Calculated properties

[rMGGAC] Sr2Ir2InSi (P4mm): density of states within about 0.4 eV of the Fermi level = 0.433 states/eV per atom
[r2SCAN+rVV10] rhombohedral LaAlO3(11-20)/cubic TiNiSn(110): work of separation = 1.74 J/m², shortest distance across = 1.92 Å, interface dipole = -0.987 eV
[DFT (r2SCAN)] gallium(II) oxide (GaO) (Imm2), temperature: 300 K: cubic forces at classical thermal displacements percent of harmonic = 17, four phonon percent of heat carrying phonons scattering = 9, tunnelling percent of conductivity = 0.00
[r2SCAN+rVV10 shifted to the HSE06 gap] C4H14Br4N2Sn (P21/c): onset of direct absorption at 1 per μm = 3.97 eV, theoretical onset above band gap = 0.21 eV, onset of direct absorption at 10 per μm = 4.35 eV, direct absorption at 589 nm = 0.00 per μm, efficiency of an ideal solar cell 0.5 μm thick by direct absorption = 0.1 %
[DFT (r2SCAN)] Pb2Cd2S3Te (Cm): mean electron mass = 0.27 m_e
[r2SCAN+SOC] Na2ZnAlF7 (Imma), free carriers (electrons): highest power factor over relaxation time (300 K) = 3.1 ×10¹⁰ W/(m K² s), highest power factor over relaxation time (600 K) = 8.7 ×10¹⁰ W/(m K² s), highest power factor over relaxation time (900 K) = 16 ×10¹⁰ W/(m K² s)
[BLYP] BaMn2Sb2 (I4/mmm): energy of formation = -0.4 eV/atom
[r2SCAN+rVV10] a-(La2O3)0.258(SiO2)0.503(ZrO2)0.239 (remark: a learned potential made the glass): harmonic heat capacity (100 K) = 0.192 J/(g K), harmonic heat capacity (150 K) = 0.280 J/(g K), harmonic heat capacity (200 K) = 0.347 J/(g K), harmonic heat capacity (250 K) = 0.398 J/(g K), harmonic heat capacity (300 K) = 0.437 J/(g K), harmonic heat capacity (400 K) = 0.492 J/(g K)
[mBEEF] MoAg (Pmma): density of states within about 0.2 eV of the Fermi level = 0.764 states/eV per atom, mean Fermi velocity = 4.040 10⁵ m/s
[DFT (r2SCAN)] Sc2Cu2Zn (Immm): reflectance (450 nm) = 45 %, reflectance (550 nm) = 56 %, reflectance (633 nm) = 65 %, reflectance (650 nm) = 66 %
[r2SCAN with HSE06 band edges] Ge(TeO3)2 (P2_1/c), Cl_O, Wyckoff 4e, fractional coordinates (0.19, 0.09, 0.24), defect formation energy minimized over allowed chemical potentials: formation energy with Fermi level in mid gap = 1.77 eV
[DFT (r2SCAN)] Y2Cu5Zn12 (R-3m): wavelength (dip in reflectance) = 470 nm, reflectance (dip in reflectance) = 43 %
[PBEsol+D3] ordered Ge0.5Si0.5C (P-6m2): theoretical band gap = 1.1 eV
[DFT (r2SCAN)] ordered Mg0.75Hg0.25O (Cmmm): volume = 11 Å³/atom
[DFT (r2SCAN)] Ce(IO3)3 (P21/c): net moment = 0.1 μB/atom
[r2SCAN with HSE06 band edges] TaSi2 on top of Si(110), with interfacial P (remark: this method failed its lab check): electron barrier = 0.37 eV, hole barrier = 0.75 eV
[DFT (r2SCAN)] Y3Cu4Al2 (C2/m): resistivity times mean free path along worst axis = 23.9 ×10⁻¹⁶ Ω m²
[DFT (r2SCAN)] LaCuF6 (R-3m): density = 5.49 g/cm³
[DFT (r2SCAN)] HfSi2O6 (C222), at 10 GPa: mean electron mass = 0.59 m_e
[hybrid DFT (HSE06)] BaPdHgGa (R3m): energy of formation = -0.6 eV/atom
[DFT (r2SCAN)] Nd24C2O35 (P-1): energy of formation = -3.4 eV/atom
[DFT (r2SCAN)] BaLaMg10 (Pmmm) (remark: metallic, and in good metals electrons carry most of the heat): bulk over shear modulus = 1.45, longitudinal sound speed = 4.96 km/s, transverse sound speed = 2.97 km/s, mean sound speed = 3.29 km/s, Debye temperature = 324 K, minimum lattice thermal conductivity = 0.66 W/(m K)
[DFT (LDA)] NbRh2 (P6_3/mmc): energy of formation = -0.4 eV/atom
[r2SCAN+U] Bi4CoFe3O12 (P1): field gradient Vzz (Co) = 15.5 ×10²¹ V/m², field gradient's asymmetry (Co) = 0.17, quadrupole coupling size (Co) = 157 MHz, highest NQR line (Co) = 33.6 MHz
[DFT (r2SCAN)] Nb6WRh (I4/mmm): volume = 17 Å³/atom
[B3LYP] Ta4AlC3 (P6_3/mmc): isotropic shear modulus = 145 GPa, isotropic Young's modulus = 363 GPa, isotropic Poisson's ratio = 0.248, elastic constant C11 = 464 GPa, elastic constant C12 = 141 GPa, elastic constant C13 = 129 GPa; vs measured: shear modulus = 132 GPa, Young's modulus = 324 GPa, Poisson's ratio = 0.23 (β)
[DFT (r2SCAN)] TaNb2Mo2 (Cmcm): mean Bader basin volume (Ta) = 16.6 Å³, mean Bader basin volume (Nb) = 15.7 Å³, mean Bader basin volume (Mo) = 18.3 Å³
[DFT (r2SCAN)] cerium monosilicide (CeSi) (Pnma): unscreened plasma energy of free electrons = 2.45 eV, least unscreened plasma energy over polarisations = 2.14 eV, lowest plasmon = 13.59 eV, sunlight absorbed by an opaque piece = 51 %, daylight through a 10 nm film = 29 %, width of hyperbolic range = 0.00 eV
[DFT (r2SCAN)] Heusler Ru2TiSn (Fm-3m): nearest neighbours (Ru–Sn) = 2.71 Å, nearest neighbours (Ru–Ti) = 2.71 Å
[DFT (r2SCAN)] NiRh2Zn3 (P-3m1): interband ε2 (3 eV) = 10, interband ε2 (5 eV) = 7.1
[TM] CaCuAsF (P4/nmm): theoretical band gap = 0.0 eV
[r2SCAN+rVV10] La6Sb3P2Te (C2/m): unscreened plasma energy of free electrons = 2.62 eV, least unscreened plasma energy over polarisations = 2.45 eV, lowest plasmon = 0.75 eV, interband onset = 0.87 eV, width of clear window above plasmon = 0.13 eV, sunlight absorbed by an opaque piece = 66 %